rocksalt NbC, +2% biaxial strain in the (110) plane by PBEsol+DMFT => electronic heat capacity coefficient γ 1.910 mJ/(mol K²); vs measured: NbC (Fm-3m): Sommerfeld coefficient 3 mJ/(mol K²) (from the normal state's heat capacity, on a pressed powder)
orthorhombic CrIr intermetallic [#51] by PBEsol+DMFT => electronic heat capacity coefficient γ 5.110 mJ/(mol K²)
tetragonal calcium nickel oxide (CaNiO3) [#140], (100) slab, 10.1 Å film by PBEsol+DMFT => electronic heat capacity coefficient γ 2.215 mJ/(mol K²)
rhombohedral YNiAuZn intermetallic [#160] by PBEsol+DMFT => electronic heat capacity coefficient γ 5.900 mJ/(mol K²)
V3Fe2Pt [P3m1] by PBEsol+DMFT => electronic heat capacity coefficient γ 47.808 mJ/(mol K²)
rhombohedral titanium tin telluride (TiSn2Te6) [#148] by PBEsol+DMFT => electronic heat capacity coefficient γ 17.199 mJ/(mol K²)
orthorhombic Hf6Mo3Tl2In intermetallic [#65] by PBEsol+DMFT => electronic heat capacity coefficient γ 18.17 mJ/(mol K²)
tetragonal Li4Co intermetallic [#87] by PBEsol+DMFT => electronic heat capacity coefficient γ 35.045 mJ/(mol K²)